When cubic Fr2B12H12 (No. 202) is calculated with DFT (r2SCAN), the electron density-of-states effective mass is 0.54 mₑ, the CB effective density of states at 300 K is 9.8e+18 cm⁻³, the splitting between the lowest and second-lowest conduction bands is 1.51 eV, the valence band DOS mass is 45 mₑ, the valence band effective density of states Nv at 300 K is 7.6e+21 cm⁻³ and the energy separation ΔE to the next valence band is 0.00 eV. When tetragonal Ni9Ge (No. 83) is calculated with DFT (r2SCAN), the largest atomic magnetic moment is 0.73 μ_B, the spontaneous magnetization is 0.55 T, the Fermi-level spin polarization magnitude is 67 % and the energy advantage of parallel spin alignment over the best alternative arrangement is 35 meV per magnetic atom. We ran r2SCAN+rVV10 on monoclinic Ba3PtP (No. 14) and found that its magnetic moment is 0.14 μB per atom. When tetragonal Ti3Ir2Ga (No. 123) is calculated with DFT (r2SCAN), the 3d orbital population per Ti atom (occupied states) is 2.8, the centre of gravity of the occupied Ti 3d states with respect to the Fermi energy is -2.39 eV, the 5d orbital population per Ir atom (occupied states) is 7.9, the centre of gravity of the occupied Ir 5d states with respect to the Fermi energy is -3.63 eV, the 4s orbital population per Ga atom (occupied states) is 1.2 and the centre of gravity of the occupied Ga 4s states with respect to the Fermi energy is -6.74 eV. When monoclinic C5H11NO2 (No. 14) is calculated with rVV10 (remark: doubtful: two programs disagree under rVV10), the me* is 1.51 mₑ. When Cs2PdF4 (P4/mmm) is calculated with DFT (r2SCAN), the volume is 24.6 Å³/atom. When BaSi7N10 (Pc) is calculated with DFT (r2SCAN) (remark: signs depend on the cell's orientation), the ionic contribution to the Pockels coefficient r62 is -0.23 pm/V, the ionic contribution to the Pockels coefficient r23 is 0.37 pm/V, the ionic contribution to the Pockels coefficient r13 is 0.06 pm/V, the ionic contribution to the Pockels coefficient r33 is 0.28 pm/V, the ionic contribution to the Pockels coefficient r53 is -0.03 pm/V and the ionic contribution to the Pockels coefficient r51 is -0.06 pm/V. When LiBaB9O15 (R3c) is calculated with DFT (r2SCAN), the conduction-band Fröhlich electron–phonon coupling constant is 5.25, the polaronic binding energy of a conduction electron is 221 meV, the e⁻ polaron eff. mass is 2.8 mₑ and the effective longitudinal optical phonon frequency is 39 meV. We ran r2SCAN+rVV10 on the (010) surface of BaMg2Se3 (Immm) (ending in BaMg2Se3 over BaMg2Se3, from the bulk band edges) and found that its surface electron affinity (EA) is 3.07 eV. When rhombohedral Ga2Al3As4Bi (No. 160) is calculated with DFT (r2SCAN) (remark: without LO-TO splitting), the maximum zone-center phonon frequency (no LO-TO splitting) is 372 cm-1. We ran r2SCAN+U on trigonal BaNiTeO6 (No. 149) (at 600 K) and found that its phonon frequency at 50% of cumulative κ_lat (grain size 100 nm) is 88 cm-1 and its phonon frequency at 90% of cumulative κ_lat (grain size 100 nm) is 274 cm-1. When La5Pd6In11 (Cmmm) is calculated with DFT (r2SCAN), the Bader partial charge averaged over La sites is 1.46 e, the Bader partial charge averaged over Pd sites is -1.00 e and the Bader partial charge averaged over In sites is -0.12 e. Experiment gives Co0.75Mn0.25 (alloy, Fm-3m) an ordered moment of 0.6 μB (for Co, average moment). We ran WC on hexagonal MnCo3 (No. 187) (remark: doubtful) and found that its density of electronic states g(E) within roughly 0.2 eV on either side of the Fermi level is 1.362 states/eV per atom, its avg. Fermi velocity vF is 2.705 10⁵ m/s, its spin polarisation of the electronic states near the Fermi level is 6.78 % and its maximum site-projected spin moment is 1.437 μ_B. When cubic strontium molybdenum trioxide (No. 221) is calculated with Meep, on r2SCAN, the dense-line contrast of the mask is 100 % and the mask ΔBF between two pitches is 13.3 nm. We ran r2SCAN+rVV10 on tetragonal (NH4)2CuBr4·2H2O (No. 136) and found that its spontaneous magnetization is 0.046 T. We ran DFT (r2SCAN) on monoclinic Hf19C12Te5 (No. 10) and found that its calculated bandgap energy is 0.00 eV. When tetragonal ZrPd7Sb2 (No. 139) is calculated with DFT (r2SCAN) (remark: metallic, and in good metals electrons carry most of the heat), the bulk/shear modulus ratio is 3.16, the vl is 4.56 km s⁻¹, the transverse sound velocity is 2.15 km s⁻¹, the mean sound speed is 2.42 km s⁻¹, the Debye temperature TD is 275 K and the lower limit of lattice thermal conductivity is 0.72 W/m-K. We ran r2SCAN+rVV10 on I4/mmm La2BiO2(101) on P63mc CdS(0001)B, fit 2 and found that its shortest film–substrate distance is 2.37 angstrom and its interfacial dipole is -0.724 eV. We ran DFT (r2SCAN) on rhombohedral SrGeTe2 (No. 166) and found that its E_form is -0.92 eV atom⁻¹. When NbAu4Zn3 (P4/mmm) is calculated with DFT (r2SCAN), the absorptive part of the interband relative permittivity at 0.5 eV is 102, the absorptive part of the interband relative permittivity at 0.75 eV is 57, the absorptive part of the interband relative permittivity at 1 eV is 39, the absorptive part of the interband relative permittivity at 1.25 eV is 20, the absorptive part of the interband relative permittivity at 1.5 eV is 13 and the absorptive part of the interband relative permittivity at 2 eV is 13. We ran DFT (r2SCAN) on Cd substituting for Ag in Ag3AsO4 (P-43n) (1 in 12) and found that its density of electronic states g(E) within roughly 0.4 eV on either side of the Fermi level is 0.049 states/eV per atom. We ran rVV10 on hexagonal SrMgAl4 (No. 191) (+1% uniaxial strain along [11-20]) (remark: doubtful: the k-mesh, or the interpolation on it, may be too coarse) and found that its energy difference ΔE with respect to the unstrained lattice is 0.253 meV per atom and its tension-positive uniaxial stress is 0.456 GPa. We ran DFT (r2SCAN) on ZrPd2Si2 (I4/mmm) and found that its resistivity at 300 K with current parallel to a is 28 μΩ cm and its electrical resistivity along the c axis at 300 K is 14 μΩ cm. We ran DFT (r2SCAN) on monoclinic CuZnGaS3 (No. 8) and found that its bulk elastic modulus is 82 GPa. When tetragonal Ho4PS3 (No. 139) is calculated with DFT (r2SCAN) (remark: 4f moments left out), the magnetic moment is 0.00 μB per atom. When KLaSiS4 (P21) is calculated with r2SCAN+rVV10, the electron effective mass along b is 1.1 mₑ, the me* (14° from [10−1]) is 1.4 mₑ and the me* (2° from [101]) is 3.5 mₑ. We ran DFT (r2SCAN) on orthorhombic BaAgSi (No. 71) and found that its ħω_p (intraband, unscreened) is 3.16 eV, its smallest principal value of unscreened ħω_p is 1.48 eV, its lowest plasmon energy is 9.93 eV, its plasmonic quality factor −ε1/ε2 at 633 nm is 0.41 and its solar energy absorption of an opaque layer is 51 %. When tetragonal LaYCu2O2Se2 (No. 99) is calculated with DFT (r2SCAN), the O quadrupolar coupling magnitude is 0.844 MHz and the highest O NQR frequency is 0.253 MHz. We ran SevenNet-l3i5 (machine-learned potential) on rhombohedral ordered Ga0.75Al0.25P0.25Sb0.75 (No. 160) and found that its volume is 27.2 Å³/atom. We ran DFT (r2SCAN) on hexagonal Sc2B (No. 187) (remark: the magnetic order is undecided) and found that its largest atomic magnetic moment is 0.46 μ_B, its spontaneous magnetization is 0.22 T, its Fermi-level spin polarization magnitude is 11 % and its energy advantage of parallel spin alignment over the best alternative arrangement is 0.0 meV per magnetic atom. When Fd-3m LuRh2(100) on Cmcm Ta3N5(110) is calculated with r2SCAN+rVV10 (remark: this method failed a lab check: work of separation), the work of separation is 2.93 J/m2. We ran DFT (r2SCAN) on Mg7B (P-3m1) and found that its E_form is -0.03 eV atom⁻¹.